Calculated properties

Al1 In1 Te3 in R3m, rhombohedral, isolated sheet, N = 2 layers by r2SCAN+D3(BJ) → cleavage energy 0.34 J/m2
phosphorus in R-3m, rhombohedral by HSE06+BSE → binding energy of the lowest direct exciton 0.717 eV, energy of the lowest bright exciton 3.599 eV, refractive index at 589 nm with excitons 2.399; vs experiment: P (Cmce): exciton binding 0.0097 eV (at 12 K, by infrared magneto-reflection, on a single crystal); P (cubic): refractive index 2.12 (at 589 nm)
Be1 Pb1 Sn2 Te4 in P2/m, monoclinic by PET-OMAD-S (machine-learned potential) → volume 28.3 Å³/atom
Br8 Cd3 Sn1 in R-3m, rhombohedral by r2SCAN with spin–orbit coupling → valence spin splitting 0.00 meV, valence spin splitting coefficient α 0.00 eV Å, conduction spin splitting 0.00 meV, conduction spin splitting coefficient α 0.00 eV Å
C6H6N4O2 in P-1, triclinic, biaxially strained by -1% in the (100) plane by r2SCAN+D3(BJ) → longest distance from N to its first shell of neighbours 1.337 Å, strain normal to the (100) plane 0.792 %
BaCu2SiSe3S in P1 by r2SCAN+rVV10 → computed band gap 1.37 eV
Na1 O6 Si2 V1 in C2/c, monoclinic by r2SCAN+U → energy above hull 0.0 meV/atom, density 3.51 g/cm³
Au1 Br2 Cl2 K2 in Fmmm, orthorhombic by r2SCAN+rVV10 shifted to the HSE06 gap → computed onset above band gap 0.25 eV, onset of direct absorption at 10 per μm 1.57 eV, direct absorption at 589 nm 0.00 per μm, efficiency of an ideal solar cell 0.5 μm thick by direct absorption 10.7 %
Sb(0001) on CaF2(110) (fluorite structure) by r2SCAN+rVV10 with HSE06 band edges → electron barrier 5.29 eV
Ga4 Pd3 Pt1 Sr2 in P-4m2, tetragonal by r2SCAN → states at Fermi level with spin-orbit coupling 0.50 per eV per atom
Cl1 Pr1 S1 in P4/nmm, tetragonal, [110], [001] shear strain component = +2.4% by B3LYP → computed band gap 2.23 eV
In3 Mg1 Rh3 in R-3m, rhombohedral by r2SCAN → magnetisation 0.047 T, spin polarisation at Fermi level 24 %
amorphous Co38Fe38B24 by r2SCAN (remark: a learned potential made the glass) → harmonic heat capacity (100 K) 0.228 J/(g K), harmonic heat capacity (150 K) 0.329 J/(g K), harmonic heat capacity (200 K) 0.392 J/(g K), harmonic heat capacity (250 K) 0.432 J/(g K), harmonic heat capacity (300 K) 0.458 J/(g K), harmonic heat capacity (400 K) 0.489 J/(g K)
Ti2FeNiSb2 in R3m, at 300 K by r2SCAN → frequency below which heat is carried (50%) 73 cm-1, frequency below which heat is carried (90%) 137 cm-1
rutile vanadium dioxide in P4_2/mnm, tetragonal by HSE12s (remark: doubtful) → computed band gap 1.01 eV; vs experiment: VO2 (phase not stated): optical gap 0.6 eV (threshold of d-d transitions, semiconducting phase, optical absorption)
Ba8 In1 Ir1 Pt2 in P2/m, monoclinic by r2SCAN → net moment 0.03 μB/atom
Ba1 Co1 O5 Y2 (100) surface in Pnma, orthorhombic, terminated by 2 O over Y, from the bulk band edges by r2SCAN+U → surface ionization energy 4.11 eV
Li3TiV4O8 in C2/m by r2SCAN+U shifted to the HSE06 gap → computed onset above band gap 0.03 eV, direct absorption at 589 nm 34 per μm, efficiency of an ideal solar cell 0.5 μm thick by direct absorption 32.2 %
Fr2FeCl6 in Fm-3m by r2SCAN+U+rVV10 → magnetisation 0.17 T, spin polarisation at Fermi level 100 %
Li1 S1 Se1 V1 in P-3m1, trigonal by r2SCAN shifted to the HSE06 gap → refractive index at 589 nm (across c) 3.32, refractive index at 589 nm (along c) 2.99
Ir6 Rh5 Zn1 in Immm, orthorhombic by r2SCAN → field gradient Vzz (Zn) 0.28 ×10²¹ V/m², field gradient's asymmetry (Zn) 0.04, quadrupole coupling size (Zn) 0.815 MHz, highest NQR line (Zn) 0.244 MHz
Ag2 Br6 Mn1 Rb1 in P1, triclinic by r2SCAN+U+rVV10 → states at the Fermi level 0.30 per eV per atom
Hf6 Sb2 V1 in P-62m, hexagonal, [1-100], [0001] shear strain component = +1.8% by SCAN+rVV10 → density of states within about 0.2 eV of the Fermi level 0.758 states/eV per atom
C7H7IN2O3 in P-1, triclinic by r2SCAN+rVV10 shifted to the HSE06 gap → refractive index at 589 nm (at 35° from a) 1.59, refractive index at 589 nm (at 39° from b) 2.06, refractive index at 589 nm (at 56° from c) 3.09
Ga4 Pt3 Y2 Zn1 in P-4m2, tetragonal by r2SCAN → resistivity times mean free path along worst axis 33.8 ×10⁻¹⁶ Ω m²
F2 Mg7 O22 Si8 in Pnnm, orthorhombic by r2SCAN → shear modulus 54.8 GPa, Young's modulus 138 GPa, Poisson ratio 0.26, density 2.94 g/cm³, hydrostatic bulk modulus 90.0 GPa, universal anisotropy index 0.54
Br7 Ta3 in Cmce, orthorhombic by r2SCAN+rVV10 shifted to the HSE06 gap → computed onset above band gap 0.02 eV, onset of direct absorption at 10 per μm 1.79 eV, direct absorption at 589 nm 30 per μm, efficiency of an ideal solar cell 0.5 μm thick by direct absorption 26.0 %
C1 N2 O2 Pu2 in P-3m1, trigonal by HSE06 → computed band gap 2.94 eV
Cu3 F1 O3 in P-1, triclinic by r2SCAN → mean electron mass 1.90 m_e
Al2 Y1 Zn10 in Fmmm, orthorhombic by r2SCAN → states at the Fermi level 0.22 per eV per atom
Ti12CuZn3 in P4/mmm by r2SCAN → log moment slope with log volume 4.47, hydrostatic bulk modulus 109 GPa
O4 Pt1 Zr1 in I4_1md, tetragonal by LDA → mean electron mass 1.08 m_e